When AgAuIn (P4/nmm) is calculated with r2SCAN, the energy above the convex hull is 86 meV atom⁻¹, the E_coh per atom is 3.00 eV/atom, the D(EF) is 0.34 per eV per atom, the γ_bare is 2.43 mJ/(mol K²), the mass density is 11.96 g cm⁻³ and the SOC-corrected formation energy is -0.104 eV/atom. We ran r2SCAN on TaMnP (P21/m) and found that its energy above the convex hull is 22 meV atom⁻¹, its E_coh per atom is 5.61 eV/atom, its D(EF) is 0.41 per eV per atom, its γ_bare is 2.88 mJ/(mol K²), its mass density is 11.15 g cm⁻³ and its SOC-corrected formation energy is -0.755 eV/atom. When CaLa₂Rh₄Sn₃ (P4̄m2) is calculated with r2SCAN, the energy above the convex hull is 66 meV atom⁻¹, the E_coh per atom is 4.91 eV/atom, the D(EF) is 0.66 per eV per atom, the γ_bare is 15.5 mJ/(mol K²), the mass density is 8.07 g cm⁻³ and the SOC-corrected formation energy is -0.758 eV/atom. When Ti8ON3 (C2/m) is calculated with r2SCAN, the energy above the convex hull is 20 meV atom⁻¹, the E_coh per atom is 6.13 eV/atom, the D(EF) is 0.86 per eV per atom, the γ_bare is 24.5 mJ/(mol K²) and the mass density is 4.97 g cm⁻³. When MnZn₅ (P4/mmm) is calculated with r2SCAN, the energy above the convex hull is 46 meV atom⁻¹, the E_coh per atom is 1.79 eV/atom, the D(EF) is 0.39 per eV per atom, the γ_bare is 5.46 mJ/(mol K²) and the mass density is 7.53 g cm⁻³. When Sr2InAl7 (P-4m2) is calculated with r2SCAN, the energy above the convex hull is 24 meV atom⁻¹, the E_coh per atom is 3.38 eV/atom, the D(EF) is 0.20 per eV per atom, the γ_bare is 4.7 mJ/(mol K²) and the mass density is 3.45 g cm⁻³. When CaZrPd₆ (P4/mmm) is calculated with r2SCAN, the energy above the convex hull is 5 meV atom⁻¹, the E_coh per atom is 4.76 eV/atom, the D(EF) is 0.39 per eV per atom, the γ_bare is 7.36 mJ/(mol K²) and the mass density is 9.66 g cm⁻³. When MgCr₂Al₁₀ (Cmcm) is calculated with r2SCAN, the energy above the convex hull is 78 meV atom⁻¹, the E_coh per atom is 3.49 eV/atom, the D(EF) is 0.38 per eV per atom, the γ_bare is 11.7 mJ/(mol K²) and the mass density is 3.12 g cm⁻³. When TiPd4Au4 (I4/mmm) is calculated with r2SCAN, the energy above the convex hull is 0.0 meV atom⁻¹, the E_coh per atom is 4.22 eV/atom, the D(EF) is 0.26 per eV per atom, the γ_bare is 5.40 mJ/(mol K²), the mass density is 14.54 g cm⁻³ and the SOC-corrected formation energy is -0.364 eV/atom. When IrZn₂Si (P6₃/mmc) is calculated with r2SCAN, the energy above the convex hull is 0.0 meV atom⁻¹, the E_coh per atom is 4.13 eV/atom, the D(EF) is 0.16 per eV per atom, the γ_bare is 1.52 mJ/(mol K²), the mass density is 9.93 g cm⁻³ and the SOC-corrected formation energy is -0.432 eV/atom. We ran r2SCAN on LuPd₂Si₂ (I4/mmm) and found that its energy above the convex hull is 0.0 meV atom⁻¹, its E_coh per atom is 5.28 eV/atom, its D(EF) is 0.42 per eV per atom, its γ_bare is 4.95 mJ/(mol K²) and its mass density is 8.93 g cm⁻³. We ran r2SCAN on YNi₄Sb₂ (P4₂/mnm) and found that its energy above the convex hull is 87 meV atom⁻¹, its E_coh per atom is 4.39 eV/atom, its D(EF) is 0.65 per eV per atom, its γ_bare is 10.71 mJ/(mol K²), its mass density is 8.37 g cm⁻³ and its SOC-corrected formation energy is -0.409 eV/atom. When TaNi₄Al₃ (R3̄m) is calculated with r2SCAN, the energy above the convex hull is 46 meV atom⁻¹, the E_coh per atom is 5.20 eV/atom, the D(EF) is 0.51 per eV per atom, the γ_bare is 9.60 mJ/(mol K²), the mass density is 8.25 g cm⁻³ and the SOC-corrected formation energy is -0.537 eV/atom. When Y₃Mg₃N (Fd3̄m) is calculated with r2SCAN, the energy above the convex hull is 61 meV atom⁻¹, the E_coh per atom is 3.76 eV/atom, the D(EF) is 0.49 per eV per atom, the γ_bare is 8.12 mJ/(mol K²) and the mass density is 3.73 g cm⁻³. We ran r2SCAN on Zr₂Mo₄In₃C₃ (C2/c) and found that its energy above the convex hull is 40 meV atom⁻¹, its E_coh per atom is 5.67 eV/atom, its D(EF) is 0.50 per eV per atom, its γ_bare is 14.0 mJ/(mol K²) and its mass density is 8.37 g cm⁻³. We ran r2SCAN on Hf₃Mo₂Ga₃ (P6₃/mcm) and found that its energy above the convex hull is 0.0 meV atom⁻¹, its E_coh per atom is 5.33 eV/atom, its D(EF) is 0.36 per eV per atom, its γ_bare is 6.88 mJ/(mol K²), its mass density is 11.13 g cm⁻³ and its SOC-corrected formation energy is -0.478 eV/atom. When Ba₅In₄Bi₅ (P4nc) is calculated with r²SCAN+rVV10, the energy above the convex hull is 9 meV atom⁻¹, the E_coh per atom is 3.31 eV/atom, the D(EF) is 0.61 per eV per atom, the γ_bare is 20.0 mJ/(mol K²), the mass density is 7.15 g cm⁻³ and the SOC-corrected formation energy is -0.863 eV/atom. Experiment gives it a Sommerfeld coefficient of 37.4 mJ/(mol K²) (from 3 to 7 K, from the normal state's heat capacity, on a single crystal). We ran r²SCAN+rVV10 on CeYAs2 (R-3m) and found that its energy above the convex hull is 2 meV atom⁻¹, its E_coh per atom is 5.48 eV/atom, its D(EF) is 0.65 per eV per atom, its γ_bare is 6.12 mJ/(mol K²) and its mass density is 6.05 g cm⁻³. When Ag2AuTe3 (Immm) is calculated with r2SCAN, the energy above the convex hull is 76 meV atom⁻¹, the E_coh per atom is 2.68 eV/atom, the D(EF) is 0.47 per eV per atom, the γ_bare is 6.72 mJ/(mol K²), the mass density is 8.97 g cm⁻³ and the SOC-corrected formation energy is -0.023 eV/atom. When Pd₆PtAu₅ (Cmmm) is calculated with r2SCAN, the energy above the convex hull is 30 meV atom⁻¹, the E_coh per atom is 4.02 eV/atom, the D(EF) is 0.84 per eV per atom, the γ_bare is 23.9 mJ/(mol K²), the mass density is 15.75 g cm⁻³ and the SOC-corrected formation energy is -0.081 eV/atom. When Ba₂Pd₃In₄Sn (P4̄m2) is calculated with r2SCAN, the energy above the convex hull is 61 meV atom⁻¹, the E_coh per atom is 3.55 eV/atom, the D(EF) is 0.59 per eV per atom, the γ_bare is 13.9 mJ/(mol K²), the mass density is 7.54 g cm⁻³ and the SOC-corrected formation energy is -0.624 eV/atom. We ran r2SCAN on Pd₆AuGa₂ (Fmmm) and found that its energy above the convex hull is 57 meV atom⁻¹, its E_coh per atom is 4.16 eV/atom, its D(EF) is 0.35 per eV per atom, its γ_bare is 7.38 mJ/(mol K²), its mass density is 11.96 g cm⁻³ and its SOC-corrected formation energy is -0.412 eV/atom. We ran r2SCAN on Hf₂SnN MAX phase (P6₃/mmc) and found that its energy above the convex hull is 65 meV atom⁻¹, its E_coh per atom is 6.28 eV/atom, its D(EF) is 0.37 per eV per atom, its γ_bare is 3.52 mJ/(mol K²), its mass density is 12.24 g cm⁻³ and its SOC-corrected formation energy is -1.091 eV/atom. When Zr₆NbRh₂ (C2/m) is calculated with r2SCAN, the energy above the convex hull is 82 meV atom⁻¹, the E_coh per atom is 6.03 eV/atom, the D(EF) is 0.81 per eV per atom, the γ_bare is 17.19 mJ/(mol K²) and the mass density is 7.81 g cm⁻³. When YbPb₃ (Pm3̄m) is calculated with r2SCAN, the energy above the convex hull is 0.0 meV atom⁻¹, the E_coh per atom is 3.03 eV/atom, the D(EF) is 0.27 per eV per atom, the γ_bare is 2.56 mJ/(mol K²), the mass density is 11.45 g cm⁻³ and the SOC-corrected formation energy is -0.417 eV/atom. Experimentally, it has a formation enthalpy of -35.37 kcal/mol (AuCu3 type, 298 K, DTA). When Y2Rh5B4 (Fmmm) is calculated with r2SCAN, the energy above the convex hull is 0.0 meV atom⁻¹, the E_coh per atom is 6.26 eV/atom, the D(EF) is 0.34 per eV per atom, the γ_bare is 8.7 mJ/(mol K²) and the mass density is 8.23 g cm⁻³. We ran r2SCAN on YTi₂Rh₃ (P4/mmm) and found that its energy above the convex hull is 11 meV atom⁻¹, its E_coh per atom is 5.79 eV/atom, its D(EF) is 0.62 per eV per atom, its γ_bare is 8.76 mJ/(mol K²) and its mass density is 8.29 g cm⁻³. We ran r2SCAN on LaAuSi (Immm) and found that its energy above the convex hull is 14 meV atom⁻¹, its E_coh per atom is 4.93 eV/atom, its D(EF) is 0.28 per eV per atom, its γ_bare is 1.98 mJ/(mol K²), its mass density is 8.63 g cm⁻³ and its SOC-corrected formation energy is -0.951 eV/atom. When YIrAl₁₁ (C2/m) is calculated with r2SCAN, the energy above the convex hull is 75 meV atom⁻¹, the E_coh per atom is 4.21 eV/atom, the D(EF) is 0.39 per eV per atom, the γ_bare is 12.1 mJ/(mol K²), the mass density is 4.44 g cm⁻³ and the SOC-corrected formation energy is -0.303 eV/atom. When TiSbS4 (C2/m) is calculated with r²SCAN+rVV10, the energy above the convex hull is 54 meV atom⁻¹, the E_coh per atom is 4.18 eV/atom, the D(EF) is 0.34 per eV per atom, the γ_bare is 4.74 mJ/(mol K²), the mass density is 3.80 g cm⁻³ and the SOC-corrected formation energy is -0.840 eV/atom. When La₂Mg₃In₄ (Cmce) is calculated with r2SCAN, the energy above the convex hull is 56 meV atom⁻¹, the E_coh per atom is 2.95 eV/atom, the D(EF) is 0.53 per eV per atom, the γ_bare is 11.16 mJ/(mol K²) and the mass density is 5.64 g cm⁻³. When La₆As₂P₃S (C2/m) is calculated with r²SCAN+rVV10, the energy above the convex hull is 6 meV atom⁻¹, the E_coh per atom is 5.73 eV/atom, the D(EF) is 0.20 per eV per atom, the γ_bare is 5.6 mJ/(mol K²) and the mass density is 5.51 g cm⁻³.